Computed values

Tersoff (force field) predicts that SiGe (space group Imm2) (-1% biaxial strain in the (001) plane) has a volume of 22 Å³/atom.

r2SCAN gives D022 vanadium trialuminide (under uniaxial strain of +4.5% in the [110] direction) a volume of 15 Å³/atom.

r2SCAN predicts that TiNiAs (space group P-62m) has a volume of 14 Å³/atom.

r2SCAN predicts that AgF (space group Cmcm) has a volume of 14 Å³/atom. In experiments on AgF (Fm-3m), the volume is 14.89 Å³/atom (diffraction).

r2SCAN gives Nb5Co9Ga3Ge2 (space group P-4) a volume of 13 Å³/atom.

LAK gives VWCO (space group R3m) a volume of 11 Å³/atom.

PET-OMAD-S (machine-learned potential) predicts that InAl3P2As2 (space group P-4m2) has a volume of 23 Å³/atom.

r2SCAN gives Sc2In3 (space group P4/m) a volume of 23 Å³/atom.

HSE06 predicts that NaBaPtF (space group P4/nmm) has a volume of 24 Å³/atom.

r2SCAN predicts that Na7Re2N7 (space group P-1) (spin-restricted) has a volume of 18 Å³/atom.

LDA predicts that In2BPAs2 (space group I-4m2) has a volume of 21 Å³/atom.

r²SCAN+U predicts that Ni2(BO3)(NO3) (space group R32) has a volume of 10 Å³/atom.

PET-OMat-S (machine-learned potential) predicts that niobium indium carbide MAX phase (space group P63/mmc) has a volume of 16 Å³/atom.

r2SCAN predicts that K2URuO6 (space group Fm-3m) has a volume of 14 Å³/atom.

LDA predicts that fluorite-type PtGa2 (space group Fm-3m) (+2% biaxial strain in the (110) plane) has a volume of 17 Å³/atom. Measurements on unstrained PtGa2 (Fm-3m) find a volume of 17.21 Å³/atom (diffraction).

optB88-vdW predicts that B1 rubidium bromide has a volume of 41 Å³/atom. Measurements on it find a volume of 40.65 Å³/atom (diffraction).